{"compound": "F6FeNi", "space_group": "R-3", "method": "DFT (LDA)", "magnetic moment [μB/atom]": 0.25}
{"compound": "CaNb4Pd2", "space_group": "P1", "method": "DFT-r2SCAN", "magnetic moment [μB/atom]": 0.00}
{"compound": "Ga3NbNi12", "space_group": "P4/mmm", "method": "DFT-r2SCAN", "magnetic moment [μB/atom]": 0.11}
{"compound": "HgCr2S4", "space_group": "Fd-3m", "method": "r²SCAN0", "magnetic moment [μB/atom]": 0.86, "measured": "saturation moment per atom 0.764 μB (spinel)"}
{"compound": "C2Eu", "space_group": "I4/mmm", "method": "DFT-r2SCAN", "magnetic moment [μB/atom]": 0.00, "measured": "saturation moment per atom 2.333 μB (magnetization)"}
{"compound": "CrF2O", "space_group": "C2/c", "method": "DFT-r2SCAN", "magnetic moment [μB/atom]": 0.50}
{"compound": "I6PdTc", "space_group": "C2/m", "method": "r²SCAN+rVV10", "magnetic moment [μB/atom]": 0.00}
{"compound": "Fe2Ga5N7", "space_group": "Imm2", "method": "DFT-r2SCAN", "magnetic moment [μB/atom]": 0.00}
{"compound": "Po2S11Se11W12", "space_group": "P31m", "method": "r²SCAN+D4", "magnetic moment [μB/atom]": 0.00}
{"compound": "AuNi", "space_group": "P4/nmm", "system": "(001) slab, 13.9 Å slab", "method": "DFT-HSE06", "magnetic moment [μB/atom]": 0.38}
{"compound": "CdF6FeTl", "space_group": "P-31c", "method": "r²SCAN+U", "magnetic moment [μB/atom]": 0.00}
{"compound": "NbV3W", "space_group": "C2/m", "method": "DFT-r2SCAN", "magnetic moment [μB/atom]": 0.04}
{"compound": "PtPd3Fe4", "space_group": "I4/mmm", "method": "DFT-PBEsol", "magnetic moment [μB/atom]": 1.61}
{"compound": "CuDy2Ga", "space_group": "P4/mmm", "system": "ε = -2.25% along [001], all other strain components zero", "method": "LDA+U", "remark": "not the ground state", "magnetic moment [μB/atom]": 2.29}
{"compound": "Pd2HfGa", "space_group": "Fm-3m", "method": "r²SCAN+D4", "magnetic moment [μB/atom]": 0.00}
{"compound": "PdPtSb2Tm2", "space_group": "P-4m2", "system": "m/n superlattice, m = 1, n = 1", "method": "DFT (LDA)", "magnetic moment [μB/atom]": 0.51}
{"compound": "W4O10(PO4)", "space_group": "P212121", "method": "r²SCAN+U", "magnetic moment [μB/atom]": 0.05}
{"compound": "MgVCo4Ga2", "space_group": "P4/mmm", "method": "DFT-PBEsol", "magnetic moment [μB/atom]": 0.12}
{"compound": "Sc3HfCo4", "space_group": "Pmmm", "system": "spins ferromagnetic", "method": "DFT-PBEsol", "magnetic moment [μB/atom]": 0.16}
{"compound": "Cu2FO2Rh", "space_group": "C2/m", "method": "DFT-r2SCAN", "magnetic moment [μB/atom]": 0.00}
{"compound": "AlBS4Zn", "space_group": "I-4", "method": "r²SCAN+rVV10", "magnetic moment [μB/atom]": 0.00}
{"compound": "Ba24Zr5WO36", "space_group": "P-3", "method": "DFT-r2SCAN", "remark": "the magnetic order is undecided", "magnetic moment [μB/atom]": 0.03}
{"compound": "Cs3F8V", "space_group": "Cm", "method": "r²SCAN+U", "magnetic moment [μB/atom]": 0.00}
{"compound": "Br6CaRe", "space_group": "R-3", "method": "r²SCAN+rVV10", "magnetic moment [μB/atom]": 0.00}